First-principles data

crystal & symmetry & system & functional & result & measured \\
\hline
TiFeN & P4/nmm & - & PBEsol+DMFT & electronic specific heat coefficient C$_{el}$/T 65.25 mJ/(mol K²) & - \\
RuTi$_{2}$ & Cmcm, no. 63 & - & r2SCAN & energy above the ground-state hull 1 meV per atom; E$_{coh}$ per atom 5.80 eV per atom; electronic density of states at the Fermi level N(E$_{F}$) 0.73 per eV per atom; γ$_{bare}$ 5.19 mJ/(mol K²); volumetric mass density 7.17 g/cm3 & - \\
RuLiO$_{3}$ & P2$_{1}$/m, no. 11 & - & PBEsol+DMFT & electronic specific heat coefficient C$_{el}$/T 10.070 mJ/(mol K²) & - \\
Ta5Ru & Cmmm & - & PBEsol+DMFT & electronic specific heat coefficient C$_{el}$/T 11.148 mJ/(mol K²) & - \\
Pt$_{5}$Rh$_{5}$Co$_{2}$ & C2/m, no. 12 & - & r2SCAN & energy above the ground-state hull 25 meV per atom; E$_{coh}$ per atom 5.48 eV per atom; electronic density of states at the Fermi level N(E$_{F}$) 1.08 per eV per atom; γ$_{bare}$ 30.7 mJ/(mol K²); volumetric mass density 15.76 g/cm3; ΔE$_{f}$ with SOC -0.058 eV per atom & - \\
Y$_{4}$Sr$_{3}$O$_{9}$ & R3, no. 146 & - & r²SCAN+rVV10, harmonic, at constant volume & harmonic heat capacity C$_{V}$ at 298 K (r2SCAN) 336 J/(mol K) & - \\
NbVTe4 & P-3m1 & 3 + 3 superlattice & PBEsol+DMFT & electronic specific heat coefficient C$_{el}$/T 22.122 mJ/(mol K²) & - \\
AlIn$_{3}$Sr$_{3}$ & C2/m, no. 12 & - & r2SCAN & energy above the ground-state hull 15 meV per atom; E$_{coh}$ per atom 2.82 eV per atom; electronic density of states at the Fermi level N(E$_{F}$) 0.63 per eV per atom; γ$_{bare}$ 10.50 mJ/(mol K²); volumetric mass density 4.64 g/cm3 & - \\
CrTaB$_{4}$ & Immm, no. 71 & - & r2SCAN & energy above the ground-state hull 51 meV per atom; E$_{coh}$ per atom 6.55 eV per atom; electronic density of states at the Fermi level N(E$_{F}$) 0.23 per eV per atom; γ$_{bare}$ 3.18 mJ/(mol K²); volumetric mass density 8.82 g/cm3; ΔE$_{f}$ with SOC -0.511 eV per atom & - \\
Nb$_{4}$Ba$_{2}$LiNaO$_{12}$ & I4/mmm, no. 139 & under 3 GPa & PBEsol+DMFT & electronic specific heat coefficient C$_{el}$/T 12.02 mJ/(mol K²) & - \\
CuNi4AlP & P4/mmm & on the lattice of PdNi4AlP & PBEsol+DMFT & electronic specific heat coefficient C$_{el}$/T 8.267 mJ/(mol K²) & - \\
SnCoIrSc & F$\bar{4}$3m, no. 216 & - & PBEsol+DMFT & electronic specific heat coefficient C$_{el}$/T 30.180 mJ/(mol K²) & - \\
TlBS$_{3}$ & P2$_{1}$/c, no. 14 & - & r2SCAN & entropy of lattice vibrations at 50 K 38.0 J/(mol K); entropy of lattice vibrations at 100 K 71.5 J/(mol K); entropy of lattice vibrations at 200 K 121.5 J/(mol K); entropy of lattice vibrations at 298 K 159.0 J/(mol K); entropy of lattice vibrations at 600 K 236.0 J/(mol K); entropy of lattice vibrations at 1000 K 297.5 J/(mol K) & - \\
Pt4NiCo5 & Cmmm & - & PBEsol+DMFT & electronic specific heat coefficient C$_{el}$/T 250.8 mJ/(mol K²) & - \\
Co$_{2}$Ru$_{2}$TiHfSc$_{2}$ & P4mm, no. 99 & sheared by +3.38% between the [001] and [110] axes & PBEsol+DMFT & electronic specific heat coefficient C$_{el}$/T 9.928 mJ/(mol K²) & - \\
SnAlCu$_{2}$Se$_{4}$ & I$\bar{4}$2m, no. 121 & - & r2SCAN & energy above the ground-state hull 76 meV per atom; E$_{coh}$ per atom 3.59 eV per atom; electronic density of states at the Fermi level N(E$_{F}$) 0.33 per eV per atom; γ$_{bare}$ 6.16 mJ/(mol K²); volumetric mass density 5.13 g/cm3; ΔE$_{f}$ with SOC -0.488 eV per atom & - \\
CdAg$_{2}$GeSe$_{4}$ & I$\bar{4}$, no. 82 & - & r²SCAN+rVV10, harmonic, at constant volume & harmonic heat capacity C$_{V}$ at 298 K (r2SCAN) 191.2 J/(mol K) & - \\
TaPdNi2 & P4/mmm & on the lattice of TaFeNi2 & PBEsol+DMFT & electronic specific heat coefficient C$_{el}$/T 17.004 mJ/(mol K²) & - \\
CoCu$_{6}$O$_{8}$ & Fm$\bar{3}$m, no. 225 & - & r²SCAN+U & energy above the ground-state hull 90 meV per atom; electronic density of states at the Fermi level N(E$_{F}$) 0.23 per eV per atom; γ$_{bare}$ 8.1 mJ/(mol K²); volumetric mass density 5.13 g/cm3 & - \\
D022 Al$_{3}$Ta & - & - & r2SCAN & mean atomic volume V$_{at}$ (T = 300 K) 15.80 Å^3/atom; density ρ at T = 300 K 6.88 g/cm3; B$_{static}$ 143 GPa; incompressibility at 0 K 140 GPa; incompressibility at 300 K 138 GPa; heat capacity C$_{p}$ at 300 K 88.8 J/(mol K) & volume 15.75 Å³/atom (293 K, diffraction), density 7.02 g/cm³ (298 K) \\
L21 InAg$_{2}$Dy & - & - & r2SCAN & entropy of lattice vibrations at 50 K 36.4 J/(mol K); entropy of lattice vibrations at 100 K 86.4 J/(mol K); entropy of lattice vibrations at 200 K 150.0 J/(mol K); entropy of lattice vibrations at 298 K 188.4 J/(mol K); entropy of lattice vibrations at 600 K 257.6 J/(mol K); entropy of lattice vibrations at 1000 K 308.4 J/(mol K) & - \\
Hf2RhAu3 & P4mm & - & PBEsol+DMFT & electronic specific heat coefficient C$_{el}$/T 6.774 mJ/(mol K²) & - \\
Ti3GeN2 & P63/mmc & element: Ge, at: M & a learned potential, harmonic, on a structure that the potential relaxed and DFT didn't & upper edge divided by lower edge of the lowest-frequency gap in the phonon spectrum computed with a machine-learning force field (1 without a gap) 1.55; vibrational zero-point energy calculated with a machine learning force field 64.0 meV per atom; vibrational contribution to the entropy at T = 298 K (ML potential) 112.2 J/(mol K); ω$_{min}$(M) (MLIP, negative if imaginary) 109 cm-1; average vibrational frequency of Ge from a machine-learning potential 164 cm-1; rms displacement of Ge along one axis at 298 K from a machine-learned potential 0.075 Å & - \\
CuPt$_{2}$Ba$_{3}$ & Pnma, no. 62 & - & r2SCAN & energy above the ground-state hull 40 meV per atom; E$_{coh}$ per atom 4.18 eV per atom; electronic density of states at the Fermi level N(E$_{F}$) 0.58 per eV per atom; γ$_{bare}$ 8.16 mJ/(mol K²); volumetric mass density 7.92 g/cm3; ΔE$_{f}$ with SOC -0.581 eV per atom & - \\
Al2SbBi & I-42d & - & PET-OMAD-S (machine-learned potential) & lowest ω$_{opt}$(Γ) (< 0 if imaginary) 48.94 cm-1; α$_{V}$/3 (300 K) 5.190 10⁻⁶/K; macroscopic Grüneisen parameter at 300 K 0.573; isobaric heat capacity at 300 K 92.36 J/(mol K); standard entropy at 298.15 K 144.64 J/(mol K) & - \\
MgCa$_{2}$Se$_{3}$ & P$\bar{3}$m1, no. 164 & - & r2SCAN & lowest ω$_{opt}$(Γ) (< 0 if imaginary) 90.55 cm-1; α$_{V}$/3 (300 K) 15.32 10⁻⁶/K; basal-plane linear expansion coefficient α$_{⊥}$ at 300 K 15.69 10⁻⁶/K; linear thermal expansivity along c at 300 K 14.59 10⁻⁶/K; macroscopic Grüneisen parameter at 300 K 1.593; isobaric heat capacity at 300 K 145.38 J/(mol K) & - \\
NiGeS$_{3}$ & P$\bar{3}$1m, no. 162 & same cell size and shape as SnGeS$_{3}$ & PBEsol+DMFT & electronic specific heat coefficient C$_{el}$/T 11.085 mJ/(mol K²) & - \\
ScZn2Al & Cmcm & - & r2SCAN & energy above the ground-state hull 46 meV per atom; E$_{coh}$ per atom 3.00 eV per atom; electronic density of states at the Fermi level N(E$_{F}$) 0.40 per eV per atom; γ$_{bare}$ 3.72 mJ/(mol K²); volumetric mass density 5.13 g/cm3 & - \\
Co4CuSe8 & F-43m & - & PBEsol+DMFT & electronic specific heat coefficient C$_{el}$/T 24.89 mJ/(mol K²) & - \\
Zn$_{16}$RhY$_{2}$ & R3m, no. 160 & - & r2SCAN & energy above the ground-state hull 11 meV per atom; E$_{coh}$ per atom 2.28 eV per atom; electronic density of states at the Fermi level N(E$_{F}$) 0.41 per eV per atom; γ$_{bare}$ 18.2 mJ/(mol K²); volumetric mass density 7.53 g/cm3 & - \\
GaIrNb$_{14}$ & Cmmm, no. 65 & - & r2SCAN & energy above the ground-state hull 45 meV per atom; E$_{coh}$ per atom 6.40 eV per atom; electronic density of states at the Fermi level N(E$_{F}$) 0.81 per eV per atom; γ$_{bare}$ 30.7 mJ/(mol K²); volumetric mass density 9.25 g/cm3; ΔE$_{f}$ with SOC -0.152 eV per atom & - \\
Ge$_{2}$SeS & P2$_{1}$/m, no. 11 & - & r²SCAN+rVV10 & heat capacity at constant volume (50 K) 34.4 J/(mol K); heat capacity at constant volume (100 K) 65.6 J/(mol K); heat capacity at constant volume (200 K) 88.0 J/(mol K); heat capacity at constant volume (298 K) 94.0 J/(mol K); heat capacity at constant volume (600 K) 98.4 J/(mol K); heat capacity at constant volume (1000 K) 99.2 J/(mol K) & - \\